Computed values

Formula  Space group  Case  Theory  Theoretical band gap [eV]  experiment
BaAuSi₂Ge  I4mm  -  hybrid DFT (HSE06)  0.0  -
HfPbO4  P-421m  -  hybrid DFT (HSE06)  2.4  -
KCuAu2S2  C2/m  -  hybrid DFT (HSE06)  1.8  -
NaCdGe  Imm2  -  DFT (r2SCAN)  0.0  -
ScCoF₆  R-3  -  DFT (r2SCAN)  0.0  -
AgBeAsO4  I-4  -  DFT (r2SCAN)  2.2  -
hafnium silicate  I4₁/amd  +1% uniaxial strain along [001]  GLLB-SC  8.8  unstrained HfSiO4 (amorphous): band gap 6.0 eV
Fe3PtAl4  Pmmm  -  DFT (r2SCAN)  0.0  -
BaTl₂Sb  P4mm  -  r²SCAN+rVV10  0.0  -
In₂AlN₂Sb  P3m1  -  AM05  0.0  -
Ga₄As₃F₃  Cm  -  WC  0.7  -
SiAsTe₃  R-3  -  hybrid DFT (HSE06)  1.0  -
barite-type strontium sulfate  -  -  hybrid DFT (HSE06)  8.1  -
CoPt₂Ni  P2/m  +2.4% biaxial strain in the (001) plane, other dimensions held  WC  0.0  -
HfMn3Ga8  P3m1  at 1.5 GPa  BLYP  0.0  -
1:2 ordered perovskite barium magnesium tantalate  -  -  GW (G₀W₀@r²SCAN)  5.4  -
Cu₂HgSnSe₂S₂  Fmm2  -  hybrid DFT (HSE06)  0.5  -
HfSi5N8  I-4  +3% biaxial strain in the (001) plane, other dimensions held  hybrid DFT (HSE06)  4.5  -
Bi₇ScTi₆O₂₄  P1  -  hybrid DFT (HSE06)  3.6  -
BaIrRhO₆  P312  -  MS-PBEl  0.0  -
Tl₃CeBi₂Se₆  C2/m  -  hybrid DFT (HSE06)  1.3  -
Zr₂Rh₂In  P4/mbm  -  DFT (r2SCAN)  0.0  -
HfTi₂O₆  P4₂/mnm  -  hybrid DFT (HSE06)  3.8  -
K₇GeO₄(PO₄)  P2₁  -  hybrid DFT (HSE06)  4.5  -
Sr₃Ga₂N₄  Pnna  -  an optimally tuned hybrid with spin-orbit coupling  2.9  -
AgB₂PO₆  C2/c  -  hybrid DFT (HSE06)  3.8  -
CoIn₂Sn  Cmcm  -  DFT (r2SCAN)  0.0  -
NbAl₃B₈  P6/mmm  -  DFT (r2SCAN)  0.0  -
Zr₂Ni₃Sn₂  R3m  -  hybrid DFT (HSE06)  0.0  -
Ba₃CmSe₇  Imm2  -  hybrid DFT (HSE06)  0.0  -
ZnGa₂GeN₄  I-42m  -  DD-r²SCANH with spin-orbit coupling  3.4  ZnGa2GeN4 (alloy, P63mc): band gap 3.02 eV
Ca₆ZrS₈  Fm-3m  -  DD-RSH-CAM  3.8  -